Calculated properties

DFT (r2SCAN) predicts that CaCO2(SO4) in C2 has a formation energy of -2.0 eV/atom.
DFT (r2SCAN) gives CaNi2Bi2 in P4/nmm a density of 8.78 g/cm³, an energy above competing phases of 130 meV/atom, a cohesive energy of 3.44 eV/atom and a states at Fermi level of 0.54 per eV per atom.
DFT-PBEsol gives TiMoGe in P3m1 a density of 7.429 g/cm³, a mean distance to the nearest neighbour of 2.598 Å, a lattice constant a of 3.109 Å, a lattice constant c of 5.779 Å and a mean distance from the Ge site to its 6 nearest neighbours of 2.632 Å.
DFT (r2SCAN) predicts that Cs6NaSbTe in Imm2 has a computed band gap of 0.6 eV.
r2SCAN+rVV10, harmonic predicts that LiIrS2 in P-3m1 (element: Li) has a lowest optical phonon at Γ (negative if imaginary) by r2SCAN of 176 cm⁻¹, a highest phonon at Γ without the LO shift by r2SCAN of 347 cm⁻¹, a lowest phonon among the waves that double the cell (negative if imaginary) by r2SCAN of 42 cm⁻¹, a most imaginary phonon (negative, or 0 if there is none) by r2SCAN of 0 cm⁻¹, a top of the phonon spectrum by r2SCAN of 433 cm⁻¹ and a mean phonon frequency by r2SCAN of 254 cm⁻¹.
Measurements on Si (diamond, Fd-3m) find a smallest direct gap of 3.4 eV (approximate). hybrid DFT (HSE06) predicts that hexagonal diamond Si in P63/mmc has a computed smallest direct gap of 1.810 eV.
DFT-PBE predicts that CoPd2Ni2 in R3m (remark: doubtful: it includes the strain energy of another functional's geometry) has a formation energy of 0.1 eV/atom.
r2SCAN+rVV10 predicts that RbZn3Sb3 in Fmmm has a formation energy of -0.2 eV/atom.
DFT-PBEsol predicts that PrB2C2 in P4/mbm has a rise of pressure for each kelvin at fixed volume and 300 K by PBEsol of 2.58 MPa/K and an absolute value of the mean linear thermal expansion at 300 K by PBEsol of 5.6 10⁻⁶/K.
Measurements on Zr (Im-3m) find a volume of 23.72 Å³/atom (diffraction). PET-OMAD-S (machine-learned potential) gives Zr in Fm-3m a volume of 22 Å³/atom.
r2SCAN+rVV10 gives Li2OsO5 in C2 a density of 5.18 g/cm³, an energy above competing phases of 66 meV/atom and a cohesive energy of 4.71 eV/atom.
PBE+D3(BJ) predicts that AgSn3 in P-3m1 (on the lattice of AgIn3) (remark: doubtful) has a mean Fermi velocity of 9.171 10⁵ m/s.